{"formula": "Ba2NbO4", "sg": "I4/mmm", "xc": "DFT (r2SCAN)", "magnetic moment per atom [Bohr magnetons per atom]": 0.0}
{"formula": "tetragonal Mn₂Rh₂BiSb", "sg": "P-4m2", "xc": "hybrid DFT (HSE06)", "magnetic moment per atom [Bohr magnetons per atom]": 1.3}
{"formula": "monoclinic Na₂AlF₆", "sg": "P2₁/c", "xc": "DFT (r2SCAN)", "magnetic moment per atom [Bohr magnetons per atom]": 0.1}
{"formula": "tetragonal ZrSiPo", "sg": "P4/nmm", "xc": "hybrid DFT (HSE06)", "magnetic moment per atom [Bohr magnetons per atom]": 0.0}
{"formula": "inverse Heusler Fe₂CoSi", "sg": "F-43m", "xc": "DFT-PBEsol", "magnetic moment per atom [Bohr magnetons per atom]": 1.2, "observed": "saturation moment per atom = 1.3 μB (polycrystal, 1.8 K, SQUID magnetometry)"}
{"formula": "tetragonal TiMnCo₄Sn₂", "sg": "P4/mmm", "case": "superlattice with 1/1 periodicity", "xc": "DFT (LDA)", "magnetic moment per atom [Bohr magnetons per atom]": 0.8}
{"formula": "cubic SmCuO₃", "sg": "Pm-3m", "xc": "DFT-PBEsol", "magnetic moment per atom [Bohr magnetons per atom]": 1.0}
{"formula": "RaIrF6", "sg": "R-3", "xc": "DFT (r2SCAN)", "magnetic moment per atom [Bohr magnetons per atom]": 0.1}